Calculated properties

* Ag₂In₆Sn (space group C2/m): r²SCAN calculated electronic band gap Eg with SOC included 0.00 eV
* AgGa₂NaSe₄ (space group I4̄2m): HSE06 E_f -0.74 eV per atom
* AcBa₃Sb₃ (space group Cc): r2SCAN+rVV10 principal component of the electric field gradient at the actinium site -10.5 ×10²¹ V/m², EFG asymmetry (Ac) 0.03
* 4Hc-TaSe2 (space group P63mc): r2SCAN+D3(BJ) unit cell dimension a 3.448 Å, lattice constant c 25.68 Å [lab value: a = 3.436, c = 25.532 Å (4H(c))]
* La₂MgO₆Si (space group R3̄): r²SCAN in-plane electron effective mass m*ab 0.97 m_e, electron effective mass along c 0.93 m_e
* non-crystalline Sn₂₇.₄Ga₄.₆Zn₃.₂O₆₄.₉: r2SCAN+rVV10 (remark: a learned potential made the glass; this method failed its lab check; its conductivities tend to be low) thermal conductivity at 100 K from Allen-Feldman theory 0.440 W/m-K, thermal conductivity at 150 K from Allen-Feldman theory 0.591 W/m-K, thermal conductivity at 200 K from Allen-Feldman theory 0.696 W/m-K, thermal conductivity at 250 K from Allen-Feldman theory 0.771 W/m-K, thermal conductivity at 400 K from Allen-Feldman theory 0.888 W/m-K, thermal conductivity at 500 K from Allen-Feldman theory 0.924 W/m-K
* Sr2PrSbO6 (space group P21/c): r²SCAN principal component of the electric field gradient at the strontium site -5.21 ×10²¹ V/m², EFG asymmetry (Sr) 0.11, Sr NQCC (absolute value) 38.4 MHz, highest-frequency Sr NQR line 6.40 MHz, principal component of the electric field gradient at the antimony site 1.29 ×10²¹ V/m², EFG asymmetry (Sb) 0.98
* N₂Sn₂Ti₃V (space group P3m1): r²SCAN g(EF) 0.58 per eV per atom
* SrTiO3 (space group R3c), (11-20) surface: r²SCAN surface ionization energy 6.51 eV [lab value: SrTiO3 (cubic perovskite, Pm-3m): surface ionisation energy 7.5 eV ((001) face, photoelectron spectroscopy)]
* film of titanium dioxide (101) [I4₁/amd] on trigonal germanium dioxide (101̄0): r2SCAN+rVV10 minimum distance across the interface d_min 1.76 Å
* Ba₂Se₂SiTe₂ (space group P2₁/m): r2SCAN+rVV10 and r2SCAN vibrational frequency with the highest IR intensity 370 cm-1, band strength A of the most intense IR absorption 370 km/mol, total infrared intensity 1355 km/mol, max. polar LO freq. 421 cm-1
* CrTiF5 (space group C2/m): r2SCAN+U shifted to the HSE06 gap photon energy hν at the 1 per micron onset of direct absorption 3.55 eV, calculated energy difference ΔE (absorption onset minus band gap) 0.21 eV, photon energy hν at the 10 per micron onset of direct absorption 4.38 eV, direct-transition absorption coefficient α(589 nm) 0.00 per μm, theoretical maximum power conversion efficiency of a 0.5 μm thick solar cell from direct absorption 1.0 %